Calculated properties

cubic barium ruthenium trioxide
functional: DFT-PBEsol
crystal density: 7.589 g/cc
average nearest-neighbour interatomic distance: 2.150 Å
a: 3.972 Å
⟨d$_{NN}$⟩ (Ru site, 6-fold coordination): 1.986 Å
observed: a = 4.006 Å (powder X-ray diffraction)

BaMg2Bi2 [C2/m]
functional: DFT-PBEsol
G$_{Hill}$: 22.64 GPa
modulus of elasticity (Hill average): 56.01 GPa
VRH Poisson's ratio: 0.237
longitudinal acoustic velocity (polycrystalline average): 3.303 km/s
transverse wave speed c$_{T}$ in a polycrystalline solid: 1.939 km/s
elastic-constant Debye temperature T$_{D}$: 198.9 K

AlGaO$_{3}$ [R3m, No. 160]
functional: PBE+D3(BJ)
calculated bandgap energy: 1.97 eV
observed: AlGaO3 (alloy, R-3c): band gap = 6.45 eV (film, XPS energy-loss onset)

Rh$_{11}$Fe$_{8}$ [I4/mmm, No. 139]
functional: DFT-r2SCAN
average volume per atom: 13.6 Å3/atom

V$_{2}$Pt$_{3}$Se$_{8}$ [Pbam, No. 55]
functional: an independent-particle absorption spectrum (r2SCAN, shifted to HSE06's gap)
ion-clamped dielectric constant within the independent-particle approximation (IPA): 16.00
zero-frequency birefringence at the independent-particle level: 0.040
zero-frequency IPA refractive index n(0): 4.00
polarization anisotropy of the absorption onset: 0.20 eV
calculated absorption onset relative to the band gap: 0.10 eV

hexagonal lanthanum sesquioxide, under 4 GPa
functional: HSE06@PBE
calculated bandgap energy: 5.68 eV
observed: La2O3 (P-3m1) at ambient pressure: band gap = 6.0 eV (approximate)

CsCuHfSe2S [Cmcm]
functional: DFT-r2SCAN
crystal density: 6.13 g/cc
E$_{coh}$ per atom: 4.53 eV/atom

Sn$_{2}$I$_{3}$Br [R-3m, No. 166]
functional: r2SCAN+rVV10
E$_{f}$: -0.58 eV/atom

TaKSe$_{2}$ [P-6m2, No. 187]
functional: DFT-HSE06
average volume per atom: 22.4 Å3/atom

Ti$_{3}$C$_{2}$Cl$_{2}$ [P-3m1, No. 164]
functional: r2SCAN+rVV10
average volume per atom: 14.3 Å3/atom

LiSbTe2 [R-3m]
functional: DFT (LDA)
lowest optical-branch frequency at the BZ center (negative for an imaginary mode): 67.91 cm-1

BiSm$_{3}$O$_{7}$ [Amm2, No. 38]
functional: DFT-r2SCAN
ε(0): 30.1